First-principles data

Formula & Symmetry & System & Theory & Remark & Result & experimental value \\
\hline
Ga2CdSe2Te2 & C2, #5 & on the lattice of MgGa2Se2Te2 & r2SCAN & - & minimum optical phonon frequency ω_min at the Γ point (imaginary modes negative) 53.09 cm^-1; average electronic part of the relative permittivity 7.638; isotropically averaged refractive index n(λ → ∞) 2.764 & - \\
V4ZrHf & F222, #22 & - & r2SCAN & - & electric field gradient Vzz at Hf 15.1 ×10²¹ V/m²; asymmetry parameter η of the Hf EFG tensor 0.41; magnitude of the Hf quadrupole coupling constant 1230 MHz; highest pure quadrupole resonance frequency of hafnium 259 MHz; electric field gradient Vzz at Zr 9.38 ×10²¹ V/m²; asymmetry parameter η of the Zr EFG tensor 0.23 & - \\
PuRb4O4 & C2/m, #12 & - & r²SCAN+rVV10 & - & largest on-site spin moment (sphere-integrated) 2.70 Bohr magnetons & - \\
jeremejevite (Al6B5O15F3) & - & - & r2SCAN & - & mean on-site interatomic force constant (IFC) for Al 348 N/m; mean on-site interatomic force constant (IFC) for B 657 N/m; mean on-site interatomic force constant (IFC) for O 404 N/m; mean on-site interatomic force constant (IFC) for F 205 N/m & - \\
FeCe7Br12 & R-3, #148 & - & r²SCAN+rVV10 & - & VB1–VB2 splitting in the spin channel of the VBM 0.19 eV & - \\
CeTl3Cl7 & Cm, #8 & - & r²SCAN+rVV10 & - & energy above the ground-state hull 34 meV atom⁻¹; cohesion energy 3.59 eV per atom; mass density 5.13 g/cm^3; E_form (SOC) -1.672 eV per atom & - \\
TaYbBa2O6 & Fm-3m, #225 & - & BLYP & - & ΔEf -3.14 eV per atom & - \\
Si5C & P3m1, #156 & - & MS-PBEl & - & calculated band gap Eg 0.00 eV & - \\
cubic magnesium germanide (111) grown on chalcopyrite-type CuPN2(100) & - & - & r²SCAN+rVV10 & - & W_sep 2.67 J m-2; minimum atom–atom distance between film and substrate 2.00 Å; interface dipole Δ -1.98 eV & - \\
thortveitite-type Lu2Si2O7 & - & interstitial H & DD-RSH-CAM & - & transition level (+/−) above Ev 5.84 eV; transition level (+/−) below Ec 2.71 eV & - \\
MoCu3Te4 & P-43m, #215 & - & r²SCAN+rVV10 & metallic, and in good metals electrons carry most of the heat & bulk-to-shear modulus ratio 1.66; longitudinal wave speed cL 2.90 km s⁻¹; sound velocity vT (shear mode) 1.68 km s⁻¹; average speed of sound 1.86 km s⁻¹; Debye characteristic temperature 189 K; lower limit of lattice thermal conductivity 0.40 W/m-K & - \\
Sc8GaAl2 & Immm & - & r2SCAN & - & unscreened plasma frequency 1.25 eV; r.m.s. Fermi speed 1.39 ×10⁵ m/s; ρ0λ product 49.1 ×10⁻¹⁶ Ω m²; lowest Drude plasma frequency 0.92 eV; highest plasma frequency ωp in any direction 1.48 eV; ρλ product along the best axis 39.3 ×10⁻¹⁶ Ω m² & - \\
Pt2Pd2SeS3 & P-4m2, #115 & - & r2SCAN & - & ρλ along the worst axis 840 ×10⁻¹⁶ Ω m² & - \\
VSnRbCl6 & P312, #149 & - & r²SCAN+U+rVV10 & - & 4p orbital population per Rb atom (occupied states) 6.0; mean energy of the filled rubidium 4p states measured from the valence band edge -10.06 eV; 5s orbital population per Sn atom (occupied states) 1.9; mean energy of the filled tin 5s states measured from the valence band edge -4.83 eV; 5p orbital population per Sn atom (occupied states) 1.3; 3d orbital population per V atom (occupied states) 3.4 & - \\
glassy C0.53B0.28Si0.19 (ρ = 2.455 g/cm³) & - & - & r²SCAN+rVV10 & a learned potential made the glass & amorphous limit of thermal conductivity (Cahill–Pohl) at 300 K 1.7 W/m-K; glass-limit thermal conductivity from Cahill's formula for T ≫ ΘD 2.9 W/m-K; vL 11.0 km s⁻¹; S-wave velocity 6.58 km s⁻¹ & - \\
Si2(CN2)N2 & Aea2 & Si vacancy & r²SCAN with HSE06 band edges & - & no-phonon line energy for hole trapping by the defect in charge state -1 2.92 eV; E_rel (h⁺ capture at q = -1) 1.05 eV; average phonon energy for hole capture in charge state -1 94 meV; classical NMP hole-capture barrier (initial charge state -1) 0.84 eV; peak emission energy Eem for hole capture at charge -1 (if radiative) 1.87 eV; emission bandwidth at 300 K for hole capture by a center of charge -1 0.76 eV & - \\
ZrCdF6 & P-31c, #163 & on the lattice of ZnZrF6 & HSE06+BSE & - & binding energy of the lowest Q = 0 exciton 1.775 eV; photon energy of the first optically allowed exciton resonance 6.422 eV; BSE refractive index at 589 nm 1.621 & - \\
Pd2CaAsP & I4mm, #107 & - & r2SCAN & - & minimum As–P interatomic distance 2.32 Å; minimum Pd–P interatomic distance 2.43 Å; minimum Ca–As interatomic distance 3.18 Å & - \\
Co4SrGe6 & - & (001)-oriented film, about 8 Å thick (on the ordered crystal's own axes), with Sn for the outermost Ge & PBEsol & - & work function 4.62 eV & - \\
CaCu5-type Co5La & P6/mmm, #191 & - & r2SCAN & - & average volume per atom 14.7 A^3/atom & volume = 14.96 Å³/atom (diffraction) \\
Mn3GeS7 & P1, #1 & - & r²SCAN+rVV10 & - & average volume per atom 20.6 A^3/atom & - \\
Cd4SeS3 & Pmn2_1, #31 & - & r2SCAN & signs depend on the cell's orientation & nonlinear optical coefficient d33 -16.0 pm/V; nonlinear optical coefficient d32 7.93 pm/V; nonlinear optical coefficient d31 7.89 pm/V & - \\
In5AgS8 & F-43m, #216 & missing In atom, site 4c at 0.25 0.25 0.25, in the growth that favours it most & r²SCAN with HSE06 band edges & further charges may be stable & midgap formation energy 1.84 eV & - \\
RbNaPtH2 & R3m & - & PBEsol & - & minimum optical phonon frequency ω_min at the Γ point (imaginary modes negative) 44.79 cm^-1; average electronic part of the relative permittivity 3.928; isotropically averaged refractive index n(λ → ∞) 1.982; extraordinary minus ordinary refractive index -0.283 & - \\